With TPSS, we obtain for ScZrCoSi2 (C2/m) a calculated band gap of 0.00 eV.
Calculations on Ba2MgBiAs (Cmc21) with DFT-HSE06 yield a calculated band gap of 0.78 eV.
Calculations on intermetallic SrIrGa$_{3}$ (I4mm) with DFT-r2SCAN yield a calculated band gap of 0.00 eV.
In the lab, VMoO5 (P4/n) shows a band gap of 1.6 eV (photoacoustic spectroscopy). With G0W0@r2SCAN with spin-orbit coupling, we obtain for vanadyl molybdate (VMoO$_{5}$) (P4/n) (on the r2SCAN+U+rVV10 structure) a calculated band gap of 2.31 eV.
Measurements on Mg3CdTe4 (alloy, F-43m) find a band gap of 2.8 eV (film). Calculations on Mg3CdTe4 (P-43m) with DFT-HSE06 yield a calculated band gap of 2.76 eV.
With MN12-SX, we obtain for CB$_{4}$Cl$_{6}$O (R3m) (at 4 GPa) a calculated band gap of 5.32 eV.
With DFT-HSE06, we obtain for LiI$_{2}$Br (P1) a calculated band gap of 1.92 eV.
With BEEF-vdW, we obtain for Co$_{2}$HfSiGe (P4/mmm) (2 + 2 superlattice) a calculated band gap of 0.00 eV.
With GLLB-SC, we obtain for phosphorus trioxide (P$_{2}$O$_{3}$) (R3m) a calculated band gap of 6.84 eV.
Experiment gives bulk ScVO4 (I41/amd) an optical gap of 3.49 eV (77 K, lowest band of the luminescence excitation spectrum). Calculations on scheelite scandium vanadate(101) (13.2 Å film) with HISS yield a calculated band gap of 4.93 eV.
Experiment gives unstrained CoPt (P4/mmm) a band gap of 0 eV (metallic, no gap). Calculations on intermetallic CoPt (P$\bar{3}$m1) (on the lattice of CoNi) with PBEsol+DMFT yield a calculated band gap of 0.00 eV.
With DFT-r2SCAN, we obtain for YAgMo2O8 (P-1) a calculated band gap of 2.05 eV.
Calculations on SbO(PO$_{4}$) (C2/c) with DFT-HSE06 yield a calculated band gap of 4.94 eV.
With DFT-HSE06, we obtain for CsPdHCl$_{6}$ (P$\bar{1}$) a calculated band gap of 2.25 eV.
Calculations on BaSeF (C2/m) with DFT-HSE06 yield a calculated band gap of 2.94 eV.
Calculations on scandium uranium oxide (ScUO$_{4}$) (P2$_{1}$/c) with DFT-HSE06 yield a calculated band gap of 3.60 eV.
Calculations on intermetallic Cu$_{2}$Au$_{2}$Ag (C2/c) (+0.75% biaxial strain in the (001) plane) with DFT-HSE06 yield a calculated band gap of 0.00 eV.
With DFT-PBEsol, we obtain for Rb$_{5}$LiSOTe (P4mm) a calculated band gap of 1.45 eV.
Experimentally, unstrained TaIrGe (cubic half-Heusler (LiAlSi-type), F-43m) has a band gap of 1.64 eV (ceramic, 300 K, UV-vis diffuse reflectance). With rSCAN, we obtain for TaIrGe (F-43m) (+1% biaxial strain in the (110) plane) a calculated band gap of 1.12 eV.
When BaO (rocksalt, Fm-3m) at ambient pressure is measured, the band gap is 4.0 eV. With DFT (LDA), we obtain for NiAs-type barium oxide (P6$_{3}$/mmc) (at 12 GPa) a calculated band gap of 2.17 eV.
With DFT-HSE06, we obtain for Rb2Y2PaTe6 (C2/m) a calculated band gap of 2.01 eV.
Calculations on VPd6Au2 (C2/m) with DFT-HSE06 yield a calculated band gap of 0.00 eV.
Calculations on intermetallic Ru$_{2}$CuNi (P4mm) with DFT-r2SCAN yield a calculated band gap of 0.00 eV.
With DFT-HSE06, we obtain for Mg2Cd3S5 (I-4m2) a calculated band gap of 2.90 eV.